| Compound | Space group | Case | Functional | Remark | Result | observed |
|---|---|---|---|---|---|---|
| Pd7CuP2 | I4/mmm | - | r2SCAN | - | mean Bader atomic volume of palladium 15.8 Å3; mean Bader atomic volume of copper 11.8 Å3; mean Bader atomic volume of phosphorus 12.5 Å3 | - |
| aluminum tungsten oxide AlWO$_{4}$ | C2/m, #12 | - | r²SCAN+U | - | atomic volume 9.9 Å3/atom | volume 9.78 Å³/atom (diffraction) |
| MgBeS2 | P41212 | - | Boltzmann equation in the hybrid HSE06 | - | κ$_{C}$/(κ$_{P}$ + κ$_{C}$) at 300 K (phonon BTE, HSE06) 1.57 %; highest-to-lowest directional ratio of lattice thermal conductivity κ$_{l}$ at 300 K obtained by solving the BTE with HSE06 1.48; lowest principal lattice thermal conductivity κ$_{lat}$ at T = 300 K with the HSE06 hybrid functional 11.4 W/m-K; average fractional linewidth Γ/ω at T = 300 K from the HSE06 phonon BTE 0.97 %; average κ$_{L}$ at 300 K (HSE06, BTE) 13.21 W/m-K | - |
| La-Co-Ga compound LaCoGa$_{4}$ | Cmcm, #63 | - | r2SCAN | - | unscreened Drude plasma frequency ħω_p 4.25 eV; minimum principal-axis bare plasma energy ħω_p,min 2.70 eV; lowest plasmon energy 14.19 eV; plasmonic quality factor −ε$_{1}$/ε$_{2}$ at 633 nm 0.07; solar absorptance α$_{s}$ (opaque) 37 %; visible light transmission (VLT) through a 10 nm film 18 % | - |
| C$_{17}$H$_{14}$FIO$_{2}$S | P$\bar{1}$, #2 | - | r²SCAN+rVV10 | - | calculated smallest direct gap including spin–orbit coupling (SOC) 2.84 eV | - |
| SbAs | R3m, #160 | - | r²SCAN+rVV10 | - | EFG V$_{zz}$ (Sb) -9.37 ×10²¹ V/m²; EFG asymmetry parameter η at the Sb site 0.00; magnitude of the Sb quadrupole coupling constant 123 MHz; frequency of the uppermost Sb NQR line 36.9 MHz; EFG V$_{zz}$ (As) -3.31 ×10²¹ V/m²; EFG asymmetry parameter η at the As site 0.00 | - |
| SnB2S4 | P21/c | (010) surface, ending in S over B | r2SCAN | - | calculated surface band gap 1.98 eV | - |
| Ba2SnS4 | P21/c | (110) surface, ending in Ba over S | r²SCAN+rVV10 | - | specific surface energy 0.41 J m-2 | - |
| Pd-Ga compound PdGa$_{2}$ | Fm$\bar{3}$m, #225 | - | r2SCAN | - | atomic volume 17.3 Å3/atom | - |
| W-Co-Ru-Pt compound W$_{5}$CoRu$_{5}$Pt | Imm2, #44 | - | OFR2 | doubtful: it includes the strain energy of another functional's geometry | formation enthalpy 0.02 eV atom⁻¹ | - |
| LaRh2B2N | I4/mmm | - | PBEsol | - | minimum optical phonon frequency ω$_{min}$ at the Γ point (imaginary modes negative) 116.3 cm⁻¹ | - |
| Mg-V-Ir compound MgVIr$_{2}$ | P4/mmm, #123 | - | r2SCAN | - | product of resistivity and electron mean free path along the least favourable axis 11.0 ×10⁻¹⁶ Ω m²; current spin polarization -1 % | - |